First-principles data

compound & space group & case & method & result & measured \\
\hline
Ru$_{3}$Ta & Pm$\bar{3}$m & - & r2SCAN & volume per atom 14.5 Å3/atom & - \\
corundum (aluminum(III) oxide) & - & defect pair of Ca replacing Al and a H interstitial & r2SCAN & metastable E(0/-1) - E$_{VBM}$ 5.90 eV; metastable E(-1/-2) - E$_{VBM}$ 4.31 eV & - \\
HfRu$_{4}$Zr$_{3}$ & Pmmm & - & r2SCAN & mean Bader effective charge Q$_{B}$ of Hf 1.56 e; mean Bader effective charge Q$_{B}$ of Zr 1.56 e; mean Bader effective charge Q$_{B}$ of Ru -1.56 e & - \\
CoGa$_{3}$ & P4$_{2}$/mnm & - & OFR2 & lattice parameter a 6.162 Å; c 6.377 Å & a = 6.26, c = 6.26 Å (diffraction) \\
CrNbO4 & C2/m & - & r2SCAN+U & abs(C$_{Q}$) for Nb 11.3 MHz; highest pure quadrupole resonance frequency of niobium 1.72 MHz & - \\
CuIn$_{2}$MnRh$_{4}$ & P4/mmm & - & r2SCAN & Mn-site V$_{zz}$ 0.10 ×10²¹ V/m²; asymmetry parameter of the electric field gradient at Mn 0.47; abs(C$_{Q}$) for Mn 0.794 MHz; highest pure quadrupole resonance frequency of manganese 0.229 MHz; Rh-site V$_{zz}$ -1.32 ×10²¹ V/m²; asymmetry parameter of the electric field gradient at Rh 0.75 & - \\
Mn4P6ON12 & I-43m & - & r2SCAN and HSE06 & largest longitudinal piezoelectric stress constant 0.19 C/m²; effective d$_{33}$ along the optimum direction 1.0 pC/N; largest shear piezoelectric strain coefficient 1.8 pC/N; abs(d$_{h}$) 0.0 pC/N; maximum longitudinal piezoelectric voltage coefficient 13.7 mV m/N; maximum piezoelectric coupling k² for the thickness mode 0.2 % & - \\
AuCuO$_{4}$Sc$_{2}$ & P$\bar{6}$m2 & at 4 GPa & r2SCAN & frequency of the lowest Γ-point optical mode (negative values denote imaginary frequencies) 43.57 cm^-1 & - \\